Computed values

When ZnSiO3 [R32] is calculated with rigid-ion Morse (force field), the V/N is 9.0 Å3/atom. Experiment gives ZnSiO3 (C2/c) a volume of 11.05 Å³/atom (diffraction).

We ran r2SCAN+rVV10 on Sb2As3Se9 [P21/c] and found that its bulk elastic modulus is 19 GPa.